Computed values

Compound & Space group & System & Functional & Remark & Result & expt. \\
\hline
InP (indium(III) phosphide) & - & +0.75% (001) biaxial strain & PET-MAD-S 1.6 (machine-learned potential) & - & average κ$_L$ at 300 K 74.58 W/m-K; 300 K lattice thermal conductivity (LTC) transverse to the c axis 75.02 W/m-K; c-axis lattice thermal conductivity at 300 K 73.70 W/m-K; average κ$_L$ at 300 K (isotopically pure) 75.30 W/m-K & unstrained InP (cubic, F-43m): thermal conductivity 68 W/(m K) (300 K); unstrained InP (zincblende, F-43m): thermal conductivity 0.7 W/(cm K) (300 K) \\
GaP (gallium(III) phosphide) & - & - & DFT (PBEsol) & - & average κ$_L$ at 300 K 100.7 W/m-K; average κ$_L$ at 300 K (isotopically pure) 112.7 W/m-K & thermal conductivity 0.77 W/(cm K) (cubic, 300 K) \\
LiF (lithium fluoride) & - & at 12 GPa & PET-OMAD-S (machine-learned potential) & - & average κ$_L$ at 300 K 36.00 W/m-K; average κ$_L$ at 300 K (isotopically pure) 36.58 W/m-K & LiF (Fm-3m) at ambient pressure: thermal conductivity 0.113 W/(cm K) (single crystal, at 273 or 293 K) \\
tetragonal ordered TiPtGe$_{0.5}$Si$_{0.5}$ & P$\bar{4}$m2 & +2.25% shear, axes [001] and [110] & PET-OMAD-S (machine-learned potential) & - & average κ$_L$ at 300 K 22.46 W/m-K; 300 K lattice thermal conductivity (LTC) transverse to the c axis 22.74 W/m-K; c-axis lattice thermal conductivity at 300 K 21.91 W/m-K; average κ$_L$ at 300 K (isotopically pure) 23.09 W/m-K & - \\
ZnSe (zinc(II) selenide) & - & -1% (111) biaxial strain & PET-OMat-S (machine-learned potential) & - & average κ$_L$ at 300 K 16.84 W/m-K; 300 K lattice thermal conductivity (LTC) transverse to the c axis 16.70 W/m-K; c-axis lattice thermal conductivity at 300 K 17.12 W/m-K; average κ$_L$ at 300 K (isotopically pure) 17.71 W/m-K & unstrained ZnSe (sphalerite, F-43m): thermal conductivity 19 W/(m K) \\
K2NiF4-type barium orthostannate & - & at 1.5 GPa & PET-MAD-S 1.6 (machine-learned potential) & - & average κ$_L$ at 300 K 6.956 W/m-K; 300 K lattice thermal conductivity (LTC) transverse to the c axis 7.658 W/m-K; c-axis lattice thermal conductivity at 300 K 5.553 W/m-K; average κ$_L$ at 300 K (isotopically pure) 7.008 W/m-K & - \\
rock-salt SrS & Fm-3m & - & PET-MAD-S 1.6+D3(BJ) (machine-learned potential) & - & average κ$_L$ at 300 K 14.30 W/m-K; average κ$_L$ at 300 K (isotopically pure) 14.42 W/m-K & - \\
zinc-blende Si$_{0.5}$Ge$_{0.5}$ & F$\bar{4}$3m & at 0.5 GPa & PET-OMat-S (machine-learned potential) & - & average κ$_L$ at 300 K 114.7 W/m-K; average κ$_L$ at 300 K (isotopically pure) 159.8 W/m-K & - \\
rhombohedral NaInO$_2$ (sodium indate) & R$\bar{3}$m & - & PET-OMat-S (machine-learned potential) & - & average κ$_L$ at 300 K 8.190 W/m-K; 300 K lattice thermal conductivity (LTC) transverse to the c axis 10.49 W/m-K; c-axis lattice thermal conductivity at 300 K 3.579 W/m-K; average κ$_L$ at 300 K (isotopically pure) 8.197 W/m-K & - \\
BeZn2S3 & P3m1 & +2% biaxial strain in the (10-10) plane & PET-OMat-S+D3(BJ) (machine-learned potential) & - & average κ$_L$ at 300 K 17.83 W/m-K; 300 K lattice thermal conductivity (LTC) transverse to the c axis 19.04 W/m-K; c-axis lattice thermal conductivity at 300 K 15.42 W/m-K; average κ$_L$ at 300 K (isotopically pure) 18.88 W/m-K & - \\
tetragonal MgZn$_2$O$_3$ & I$\bar{4}$m2 & +1% (100) biaxial strain & PET-MAD-S 1.6 (machine-learned potential) & - & average κ$_L$ at 300 K 35.41 W/m-K; 300 K lattice thermal conductivity (LTC) transverse to the c axis 39.52 W/m-K; average κ$_L$ at 300 K (isotopically pure) 38.25 W/m-K & - \\
rock-salt NaF & Fm-3m & - & DFT (PBEsol) & doubtful & average κ$_L$ at 300 K 15.88 W/m-K; average κ$_L$ at 300 K (isotopically pure) 15.88 W/m-K & thermal conductivity 18.7 W/(m K) (295 K, experimental value quoted from Smirnov) \\
beta-cristobalite silicon dioxide & I$\bar{4}$2d & -1% (001) biaxial strain & PET-OMAD-S+D3(BJ) (machine-learned potential) & - & average κ$_L$ at 300 K 17.18 W/m-K; 300 K lattice thermal conductivity (LTC) transverse to the c axis 17.97 W/m-K; c-axis lattice thermal conductivity at 300 K 15.62 W/m-K; average κ$_L$ at 300 K (isotopically pure) 17.22 W/m-K & unstrained SiO2 (amorphous, fused silica): thermal conductivity 1.4 W/(m K) (bulk); unstrained SiO2 (low quartz, P3121): thermal conductivity 10.4 W/(m K) (single crystal, along c, 298 K); unstrained SiO2 (α-quartz, P3121): thermal conductivity 0.0621 W/(cm K) (single crystal, in the basal plane, 300 K) \\